r2SCAN meta-GGA run on ScMgAu2Si2 in P-6m2, (0001) surface, ending in half a plane of Mg over Au finished: direction-averaged surface stress (tensile positive) = -1.7 N/m
r²SCAN+rVV10 run on PbAlCl5 in C2/c finished: energy above the convex hull = 89 meV/atom, atomization energy per atom = 3.52 eV per atom, density ρ = 3.08 g/cc, spin-orbit-corrected formation energy per atom = -1.556 eV per atom
r2SCAN meta-GGA run on MgPt3O6 in Cmmm, at 600 K finished: κph = 13 W/(m K), monoisotopic lattice thermal conductivity = 13 W/(m K), lattice thermal conductivity of a polycrystal with 100 nm grains = 8.1 W/(m K), phonon thermal diffusivity = 3.8 mm²/s, volumetric heat capacity at constant volume = 3.37 MJ/(m³ K), heat-capacity-weighted relative anharmonic linewidth (% of phonon frequency) = 2.2
r2SCAN meta-GGA run on tetragonal yttrium zirconium nitride (YZr2N3) in I4/mmm finished: resistivity–mean free path product along the worst axis = 15.3 ×10⁻¹⁶ Ω m²
r2SCAN meta-GGA run on BaSrPb2Br2 in R3m, 1 + 1 superlattice finished: formation energy per atom = -1.54 eV per atom
DFT-LDA run on AlGa3P2Sb2 in C2 (remark: doubtful: it includes the strain energy of another functional's geometry) finished: enthalpy of mixing ΔH_mix from the I-42d end members Al2PSb and Ga2PSb = 3.113 meV/atom
DFT (PBE) run on C14 LaOs2 finished: formation energy per atom = -0.04 eV per atom
r²SCAN+rVV10 run on A15 V3Ge in Pm-3n, under uniaxial strain of +2.4% in the [110] direction finished: average volume per atom = 13.3 Å^3/atom; vs observed: unstrained V3Ge (Pm-3n): volume = 13.61 Å³/atom (diffraction)
r²SCAN+rVV10 run on monoclinic ordered Zr0.5Ti0.5S3 in Pm, T/K = 300 finished: κL along a in a single 100 nm grain = 4.8 W/(m K), phonon thermal conductivity in the b direction inside one 100 nm grain = 8.2 W/(m K), phonon thermal conductivity in the c direction inside one 100 nm grain = 0.72 W/(m K)
r²SCAN+U run on Lu2Co(SO4)2(TeO3)2 in P-1 finished: S quadrupolar coupling magnitude = 1.21 MHz, S NQR frequency ν_NQR (highest line) = 0.689 MHz
MS-B86bl run on MoSnO2 in P3m1 finished: reflectivity R(λ = 589 nm) = 82.66 %, index of refraction at 589 nm = 0.888, extinction coefficient k at 589 nm = 4.113, index of refraction at 193 nm = 2.050, extinction coefficient k at 193 nm = 1.167
r²SCAN+rVV10 with HSE06 band edges run on SrCN2(01-12)/NaTlO2(10-14) stack finished: valence band step from NaTlO2 to SrCN2 = 0.88 eV, conduction band step from NaTlO2 to SrCN2 = 3.46 eV